Calculations on PdBi (space group P21/c) with r²SCAN yield a Pd-4d N(E_F) per eV per Pd atom of 0.26, a Bi-6s N(E_F) per eV per Bi atom of 0.057 and a Bi-6p N(E_F) per eV per Bi atom of 0.49. With rev-vdW-DF2, we obtain for hexagonal MoTe₂ (ε_biax = -3% in the (0001) plane) a mean atomic volume of 24 Å³ per atom. Experimentally, unstrained MoTe2 (P63/mmc) has a volume of 24.96 Å³/atom (diffraction). With r²SCAN, we obtain for the ZnNi(CN)₄ (111) surface (space group P4₂/mcm) (outermost layer a half-occupied layer of Ni, subsurface ZnCN) an energy of filled surface states above the top of the valence band of 2.03 eV, a bulk CBM minus lowest unoccupied surface-state energy of 1.24 eV and a tensile surface stress τ averaged over in-plane directions of -0.3 N/m. With optB88-vdW, we obtain for TaNbN2 (space group P-3m1) (-0.75% biaxial strain in the (11-20) plane) a N(E) within ~0.2 eV of E_F of 0.286 states/eV per atom, a Fermi velocity averaged over the Fermi surface of 4.138 10⁵ m/s, a ΔE vs. the undeformed cell of 2.178 meV per atom and a mean in-plane stress σ_∥ (positive = tensile) of -4.362 GPa. With r²SCAN+rVV10, we obtain for amorphous Si-La-O-N (cation ratio Si:La = 93:7, N/(N+O) = 0.63) (remark: a learned potential made the glass) a mean Z*_La of 3.96 e, a mean Z*_N of -2.34 e, a mean Z*_O of -1.97 e and a mean Z*_Si of 3.24 e. With r²SCAN+rVV10, we obtain for C₁₂H₁₂F₁₂ (space group P1̄) a linear pressure coefficient of E_g of -35.1 meV/GPa, a theoretical hydrostatic deformation potential of the gap (dE_g/dlnV) of 0.45 eV, a theoretical direct band gap deformation potential ∂E_g,dir/∂ln V of 0.06 eV and a hydrostatic bulk modulus of 12.7 GPa. Calculations on melt-quenched amorphous (HfO₂)₀.₈₆₄(Al₂O₃)₀.₁₀₈(Nb₂O₅)₀.₀₂₈ with r²SCAN+rVV10 (remark: a learned potential made the glass) yield a density of 8.270 g/cc, an elastic modulus of 143.005 GPa, a mean cation coordination number of 6.050, an average bond length d_avg of 2.057 Å and a ΔE_form of -3.588 eV/atom. Calculations on scheelite LaNbO₄ with G0W0+BSE (remark: doubtful) yield a lowest direct exciton binding energy of 0.915 eV, an excitation energy of the lowest-lying bright excitonic state of 5.784 eV and a real part of the complex refractive index at 589 nm with excitonic effects of 2.102. Measurements on LaNbO4 (fergusonite, C2/c) find a refractive index of 2.077 (single crystal, least principal value). Calculations on Ca₂ZrS₄ (space group Pbam) with r²SCAN yield a wavenumber of the most intense infrared band of 243 1/cm, a maximum IR mode intensity of 1067 km/mol, an infrared intensity sum of 4487 km/mol and a maximum polar LO phonon wavenumber of 368 1/cm. Calculations on CeAl2 (space group Fd-3m) with optB88-vdW yield a second-order elastic constant C33 of 143 GPa, a second-order elastic constant C44 of 38.2 GPa and a second-order elastic constant C66 of 38.2 GPa. With PBEsol, we obtain for Zr₂S₃ (space group C2/m) a mean atomic volume of 20 Å³ per atom. Calculations on K₂S₂ (space group P6̄2m) with GW (G₀W₀@r²SCAN) yield a theoretical bandgap of 4.0 eV. With PBEsol+D3(BJ), we obtain for the SrSeO₃ (001) surface (space group P2₁/m) (film 6.2 angstroms in thickness) a theoretical bandgap of 4.5 eV. Calculations on C_{As} in VRuAs (space group F4̄3m) (in the growth environment that most promotes this defect) with r²SCAN with HSE06 band edges (remark: further charges may be stable) yield an E_form at the VBM (q = +1) of 4.32 eV, an E_form at the VBM (q = 0) of 4.74 eV and an E_form at the VBM (q = -1) of 5.15 eV. Calculations on Fe6CoSi (space group P4/mmm) with revTPSS yield a highest magnetic moment on any atom of 2.42 μ_B, a magnetization of 1.96 T and an absolute DOS spin polarization at E_F of 19 %. With r²SCAN+rVV10, we obtain for melt-quenched amorphous Sn₈Se₉₂ (remark: a learned potential made the glass; this method failed its lab check; its conductivities tend to be low) a vibrational thermal conductivity at 100 K in the Allen–Feldman model of 0.122 W/m-K, a vibrational thermal conductivity at 150 K in the Allen–Feldman model of 0.128 W/m-K, a vibrational thermal conductivity at 200 K in the Allen–Feldman model of 0.130 W/m-K, a vibrational thermal conductivity at 250 K in the Allen–Feldman model of 0.131 W/m-K, a vibrational thermal conductivity at 400 K in the Allen–Feldman model of 0.133 W/m-K and a vibrational thermal conductivity at 500 K in the Allen–Feldman model of 0.133 W/m-K. With HSE06, we obtain for Ca₂AgGa₃Ge₄ (space group P4̄m2) a formation energy per atom of -0.2 eV/atom. With r²SCAN, we obtain for Tl₂GeF₆ (space group P3̄m1) a hull distance of 0.0 meV per atom, a cohesive energy of 3.94 eV/atom, a density of 6.92 g/cc and a formation energy per atom including spin-orbit coupling of -2.416 eV/atom. With HISS+SOC, we obtain for Ca₂HfZrO₆ (space group C2/m) a longitudinal sound velocity v_l (polycrystalline) of 6.538 km/s, an isotropic aggregate V_S of 3.546 km/s and a Θ_D (elastic) of 508.3 K. With r²SCAN+U, we obtain for Fe₁₄O₁₅ (space group P1̄) (T = 300 K) a lattice thermal conductivity (κ_l) along [100] of 5.6 W/m-K, a κ_L along b of 5.9 W/m-K and a lattice thermal conductivity κ_l in the c direction of 5.7 W/m-K. With r²SCAN, we obtain for NaIn(TeO₃)₂ (space group Pbca) an electron density-of-states effective mass of 1.2 m_e, an effective density of states for electrons at T = 300 K of 3.2e+19 cm^-3, an energy difference between the first and second conduction bands of 0.00 eV, an effective hole mass of 3.6 m_e, a hole DOS effective mass of 4.6 m_e and a N_v at 300 K of 2.5e+20 cm^-3. Calculations on NaBaAgPbSe₄ (space group I4̄) with HISS yield an effective mass of electrons of 0.31 m_e. With r²SCAN, we obtain for Y₄MgAg₅ (space group P4/mmm) a mean atomic volume of 23 Å³ per atom. With r²SCAN, we obtain for cristobalite-type BAsO₄ (space group I4̄) a theoretical bandgap of 5.5 eV. With r²SCAN with HSE06 band edges, we obtain for Hᵢ in Ga₄TiO₈ (space group C2/m) (remark: further charges may be stable) a (+1/0) thermodynamic transition level above the valence band edge of 3.50 eV and a (+1/0) thermodynamic transition level below the conduction band edge of 0.76 eV. Calculations on PdCu₅Zn₆ (space group Cmmm) with r²SCAN yield a zz component of the Pd electric-field-gradient tensor in its principal axis system of 1.71 ×10²¹ V/m², a Pd-site field-gradient asymmetry parameter of 0.76, a magnitude of C_Q(Pd) of 27.3 MHz and a highest pure quadrupole resonance frequency of palladium of 7.52 MHz. With r²SCAN+rVV10, we obtain for Rb2Tl2CdBr6 (space group C2/m) an energy separation ΔE to the next valence band of 0.37 eV. Calculations on La₈As₂Sb₂SeS₃ (space group C2/m) with LDA yield a N(E) within ~0.4 eV of E_F of 0.385 states/eV per atom. With r²SCAN+rVV10, we obtain for Ca₂PI (space group R3̄m) a 3p orbital population per P atom (occupied states) of 5.0, an occupied P 3p band center relative to the valence band maximum of -0.74 eV, a 5p orbital population per I atom (occupied states) of 5.7 and an occupied I 5p band center relative to the valence band maximum of -3.57 eV. With r²SCAN, we obtain for RbPb₂P₅O₁₅ (space group Pc) a zz component of the Rb electric-field-gradient tensor in its principal axis system of 3.18 ×10²¹ V/m², a Rb-site field-gradient asymmetry parameter of 0.53, a magnitude of C_Q(Rb) of 10.3 MHz and a highest pure quadrupole resonance frequency of rubidium of 5.36 MHz. Calculations on Nb₂Cr₂C₃ (space group R3̄m) with r²SCAN yield a theoretical bandgap of 0.0 eV. Calculations on Y₂Pd₁₂Ga₇ (space group P3̄) with r²SCAN yield an average Bader volume of Y of 15.8 Å³, an average Bader volume of Pd of 18.6 Å³ and an average Bader volume of Ga of 13.3 Å³.